compound	symmetry	method	result	experiment
orthorhombic Hf₂Ni₃P₃	Pnma	r2SCAN	energy above the ground-state hull 0.0 meV/atom; E_coh per atom 5.67 eV/atom; DOS at E_F 0.43 per eV per atom; bare electronic specific heat coefficient γ 8.16 mJ/(mol K²); theoretical density 9.53 g/cc; E_form (SOC) -1.061 eV/atom	-
monoclinic BiP₂Se₃Y₆	C2/m	r2SCAN+rVV10	energy above the ground-state hull 41 meV/atom; E_coh per atom 5.53 eV/atom; DOS at E_F 0.32 per eV per atom; bare electronic specific heat coefficient γ 9.0 mJ/(mol K²); theoretical density 5.84 g/cc; E_form (SOC) -1.872 eV/atom	-
orthorhombic As₂BiY₄	Cmcm	r2SCAN+rVV10	energy above the ground-state hull 27 meV/atom; E_coh per atom 5.08 eV/atom; DOS at E_F 0.51 per eV per atom; bare electronic specific heat coefficient γ 8.40 mJ/(mol K²); theoretical density 6.16 g/cc; E_form (SOC) -1.350 eV/atom	-
orthorhombic Mg₆Ni₆Y	Immm	r2SCAN	energy above the ground-state hull 82 meV/atom; E_coh per atom 3.38 eV/atom; DOS at E_F 0.49 per eV per atom; bare electronic specific heat coefficient γ 15.1 mJ/(mol K²); theoretical density 4.92 g/cc	-
tetragonal Ni₅Pt₃	P4/mmm	r2SCAN	energy above the ground-state hull 37 meV/atom; E_coh per atom 5.11 eV/atom; DOS at E_F 1.10 per eV per atom; bare electronic specific heat coefficient γ 20.64 mJ/(mol K²); theoretical density 14.59 g/cc; E_form (SOC) -0.068 eV/atom	-
orthorhombic HfSc₂Zn₂	Cmcm	r2SCAN	energy above the ground-state hull 83 meV/atom; E_coh per atom 3.71 eV/atom; DOS at E_F 0.92 per eV per atom; bare electronic specific heat coefficient γ 10.85 mJ/(mol K²); theoretical density 6.92 g/cc; E_form (SOC) -0.244 eV/atom	-
Sr2Sn3Ge	Pmm2	r2SCAN	energy above the ground-state hull 113 meV/atom; E_coh per atom 3.36 eV/atom; DOS at E_F 0.33 per eV per atom; bare electronic specific heat coefficient γ 4.68 mJ/(mol K²); theoretical density 5.30 g/cc; E_form (SOC) -0.484 eV/atom	-
tetragonal AgAu₂Ba₂	P4/mbm	r2SCAN	energy above the ground-state hull 57 meV/atom; E_coh per atom 3.36 eV/atom; DOS at E_F 0.51 per eV per atom; bare electronic specific heat coefficient γ 6.00 mJ/(mol K²); theoretical density 8.29 g/cc; E_form (SOC) -0.591 eV/atom	-
monoclinic S₃Sc₆Se₂Te	C2/m	r2SCAN	energy above the ground-state hull 60 meV/atom; E_coh per atom 5.23 eV/atom; DOS at E_F 0.47 per eV per atom; bare electronic specific heat coefficient γ 13.2 mJ/(mol K²); theoretical density 4.55 g/cc; E_form (SOC) -1.869 eV/atom	-
BaCu3Te3	P63/m	r2SCAN+rVV10	energy above the ground-state hull 72 meV/atom; E_coh per atom 3.75 eV/atom; DOS at E_F 0.50 per eV per atom; bare electronic specific heat coefficient γ 8.33 mJ/(mol K²); theoretical density 6.11 g/cc; E_form (SOC) -0.582 eV/atom	-
orthorhombic Ag₃Sr₂Zn₅	Ibam	r2SCAN	energy above the ground-state hull 42 meV/atom; E_coh per atom 2.17 eV/atom; DOS at E_F 0.43 per eV per atom; bare electronic specific heat coefficient γ 10.1 mJ/(mol K²); theoretical density 6.46 g/cc	-
triclinic At₅CoGd₄	P-1	r2SCAN+rVV10	energy above the ground-state hull 0.0 meV/atom; DOS at E_F 0.14 per eV per atom; bare electronic specific heat coefficient γ 3.2 mJ/(mol K²); theoretical density 8.07 g/cc; E_form (SOC) -0.904 eV/atom	-
cubic Cu₂Sn	Fd-3m	r2SCAN	energy above the ground-state hull 109 meV/atom; E_coh per atom 3.57 eV/atom; DOS at E_F 0.32 per eV per atom; bare electronic specific heat coefficient γ 2.28 mJ/(mol K²); theoretical density 8.87 g/cc; E_form (SOC) 0.113 eV/atom	-
tetragonal CaP₂Pd₂	I4/mmm	r2SCAN	energy above the ground-state hull 0.0 meV/atom; E_coh per atom 4.34 eV/atom; DOS at E_F 0.35 per eV per atom; bare electronic specific heat coefficient γ 4.10 mJ/(mol K²); theoretical density 6.28 g/cc	Sommerfeld coefficient = 6.2 mJ/(mol K²) (by low-temperature heat capacity, on a single crystal)
ZrTi2Nb	Pmma	r2SCAN	energy above the ground-state hull 52 meV/atom; E_coh per atom 5.32 eV/atom; DOS at E_F 0.91 per eV per atom; bare electronic specific heat coefficient γ 8.60 mJ/(mol K²); theoretical density 6.11 g/cc	-
CaYPt4In2	P-6m2	r2SCAN	energy above the ground-state hull 40 meV/atom; E_coh per atom 5.16 eV/atom; DOS at E_F 0.37 per eV per atom; bare electronic specific heat coefficient γ 7.04 mJ/(mol K²); theoretical density 11.65 g/cc; E_form (SOC) -0.909 eV/atom	-